According to HSE06+D3(BJ), monoclinic VZrS₄ (P2/m, no. 10) has a volume of 19 Å³/atom.
According to r2SCAN+D3(BJ)-ATM, monoclinic Lu₂Sn₂O₇ (lutetium stannate) (C2/m, no. 12) has a volume of 15 Å³/atom.
At the PBEsol+D3 level, Cu2CdSiS2Se2 (Fmm2) (at 2 GPa) shows a volume of 20 Å³/atom.
At the GGA-PBEsol level, monoclinic GaCaH₅ (P2₁, no. 4) ((001) biaxial strain, ε = +3%) shows a volume of 10 Å³/atom.
According to r²SCAN, tetragonal Co₂YBGe (I4mm, no. 107) has a volume of 13 Å³/atom.
At the HSE06+D3 level, bowieite (rhodium(III) sulfide) shows a volume of 15 Å³/atom. In the lab, Rh2S3 (Pbcn) shows a volume of 15.54 Å³/atom (diffraction).
At the r²SCAN level, hexagonal SnInZr₄N₂ (P6̄m2, no. 187) shows a volume of 17 Å³/atom.
According to r²SCAN, tetragonal Zn₃Zr₄Nb (P4/mmm, no. 123) has a volume of 19 Å³/atom.